Calculated properties

Y6Fe4AgAu in I4/mmm / MACE-MPA-0 (machine-learned potential) / volume 21 Å3/atom
InTi$_{3}$Mg$_{2}$ in Amm2 / DFT-PBEsol / volume 19 Å3/atom
UTlS$_{3}$ in Pm$\bar{3}$m / r2SCAN+rVV10 / volume 28 Å3/atom
BaErF5 in C2/c / DFT-r2SCAN / volume 15 Å3/atom
Ta$_{2}$O$_{5}$ in Cmmm, +3.6% biaxial strain parallel to (100) / DFT-r2SCAN / volume 14 Å3/atom; vs measured: unstrained Ta2O5 (Pmmm): volume 12.73 Å³/atom (diffraction)
ordered TiSi$_{0.5}$Sn$_{0.5}$ in I$\bar{4}$m2 / DFT-PBEsol / volume 17 Å3/atom
LaRbSiTe$_{4}$ in P2$_{1}$/m / r2SCAN+rVV10 / volume 37 Å3/atom
FeLaCN in P4/nmm / OFR2 / volume 12 Å3/atom
VAgF$_{7}$ in Imma / DFT-r2SCAN / volume 16 Å3/atom
KLiTe in Pnma / DFT-PBEsol / volume 28 Å3/atom; vs measured: KLiTe (P4/nmm): volume 30.12 Å³/atom (diffraction)
ZnNi$_{2}$Mn in Fm$\bar{3}$m / DFT-r2SCAN / volume 12 Å3/atom
Ir3Co4 in R3m / DFT-PBEsol / volume 12 Å3/atom
cubic CsSnCl3 in Pm-3m / r2SCAN+D4 / volume 34 Å3/atom; vs measured: volume 33.35 Å³/atom (diffraction)
Bi4Si3O12 in I-43d / DFT-r2SCAN / volume 14 Å3/atom; vs measured: volume 14.38 Å³/atom (diffraction)
Zn$_{2}$Au$_{6}$Mg in P$\bar{3}$m1 / DFT-r2SCAN / volume 17 Å3/atom
coesite (SiO$_{2}$) in C2/c / DFT-r2SCAN / volume 11 Å3/atom; vs measured: volume 11.39 Å³/atom (diffraction)